DFT results

Ba3SeO6 in R-3; HSEsol; atomic volume 15.2 A^3/atom
ScCu2 in P6/mmm; PBEsol; atomic volume 15.1 A^3/atom
ordered MgS0.5Se0.5 in R-3m; PBEsol; atomic volume 18.8 A^3/atom
V4Au in I4/m; PBEsol; atomic volume 13.7 A^3/atom
Ni5Rh2O8 in Immm; r²SCAN+U; atomic volume 9.9 A^3/atom
CaBi2 in Cmcm; AM05; atomic volume 30.0 A^3/atom; vs lab value: volume = 30.82 Å³/atom (diffraction)
Sc2PtAg in Fm-3m; r2SCAN; atomic volume 18.6 A^3/atom
K2MnI2Br4 in C2/m; r²SCAN+U+rVV10; atomic volume 32.2 A^3/atom
NbS3Br in C2/m; r²SCAN+rVV10; atomic volume 21.9 A^3/atom
Ca2NF in Fd-3m; r2SCAN; atomic volume 15.3 A^3/atom
K2ZnSnBr6 in R3; r²SCAN+rVV10; atomic volume 35.5 A^3/atom
C6H6N4O3Pb in P21/c; r²SCAN+rVV10; atomic volume 10.1 A^3/atom; vs lab value: volume = 10.72 Å³/atom (298 K, diffraction)